First-principles data

Formula  Space group  Method  Remark  Result  measured
tetragonal As2 Ru1 Sr1 V1  I-4m2  r2SCAN  -  logarithmic derivative of the magnetic moment with respect to volume 2.24; K 76.6 GPa  -
hexagonal B1 Fe6 Ga2  P-62m  r2SCAN  -  logarithmic derivative of the magnetic moment with respect to volume 0.56; K 161 GPa  -
TiCrRuGa  F-43m  r2SCAN  -  logarithmic derivative of the magnetic moment with respect to volume 0.85; K 180 GPa  -
TiW  P21/m  r2SCAN  -  logarithmic derivative of the magnetic moment with respect to volume 5.29; K 199 GPa  -
monoclinic Co6 Fe1 Zr2  C2/m  r2SCAN  -  logarithmic derivative of the magnetic moment with respect to volume 0.90; K 162 GPa  -
tetragonal Fe4 Pt5 Zn1  P4/mmm  r2SCAN  -  logarithmic derivative of the magnetic moment with respect to volume 0.41; K 213 GPa  -
cubic Co1 Ni1 Zn1 Zr1  F-43m  r2SCAN  -  logarithmic derivative of the magnetic moment with respect to volume 1.35; K 151 GPa  -
tetragonal Co1 Mo2 Ti3  P4/mmm  r2SCAN  -  logarithmic derivative of the magnetic moment with respect to volume 3.33; K 170 GPa  -
cubic In1 La2 Zn1  Fm-3m  r2SCAN  -  logarithmic derivative of the magnetic moment with respect to volume 5.59; K 48.3 GPa  -
tetragonal Cr1 Pd9 Sc2  P4/mmm  r2SCAN  -  logarithmic derivative of the magnetic moment with respect to volume 0.56; K 160 GPa  -
tetragonal In1 Sn1 Ti2  P4/mmm  r2SCAN  -  logarithmic derivative of the magnetic moment with respect to volume 2.92; K 91.3 GPa  -
monoclinic Ag1 Ca1 Sr3  Cm  r2SCAN  -  logarithmic derivative of the magnetic moment with respect to volume -0.54  -
triclinic Ca3 Ni1 Sr1  P-1  r2SCAN+rVV10  -  logarithmic derivative of the magnetic moment with respect to volume 4.95; K 19.5 GPa  -
monoclinic iron platinum (FePt)  C2/m  r2SCAN  -  logarithmic derivative of the magnetic moment with respect to volume 0.52; K 193 GPa  FePt (P4/mmm): bulk modulus 208.1 GPa (293 K, electromagnetic acoustic resonance)
mu-Ta$_7$Fe$_6$  -  r2SCAN  -  logarithmic derivative of the magnetic moment with respect to volume 1.52; K 201 GPa  -
orthorhombic B7 Mn1 Tb3  Cmcm  r2SCAN  4f moments left out  logarithmic derivative of the magnetic moment with respect to volume 2.82; K 162 GPa  -
hcp palladium  -  r2SCAN  -  logarithmic derivative of the magnetic moment with respect to volume 0.17; K 181 GPa  Pd (fcc, Fm-3m): bulk modulus 180.8 GPa
triclinic Ag2 C1 La8 Ru1  P-1  r2SCAN  -  logarithmic derivative of the magnetic moment with respect to volume 0.38; K 36.1 GPa  -
orthorhombic Al5 Fe4 Rh1  Pmmm  r2SCAN  -  logarithmic derivative of the magnetic moment with respect to volume 1.52; K 140 GPa  -
tetragonal Fe1 Ni1 Pt2  P4/mmm  r2SCAN  -  logarithmic derivative of the magnetic moment with respect to volume 0.37; K 231 GPa  -
La5Ga2Te2  Cmce  r2SCAN+rVV10  -  logarithmic derivative of the magnetic moment with respect to volume 1.16; K 51.9 GPa  -
La6GeSb2  Amm2  r2SCAN+rVV10  -  logarithmic derivative of the magnetic moment with respect to volume 1.64; K 50.8 GPa  -
hexagonal Fe6 La1 Si6  P6/mmm  r2SCAN  -  logarithmic derivative of the magnetic moment with respect to volume 1.11; K 135 GPa  -
Ca2LaNi2Pt7  R-3m  r2SCAN  -  logarithmic derivative of the magnetic moment with respect to volume 2.86; K 158 GPa  -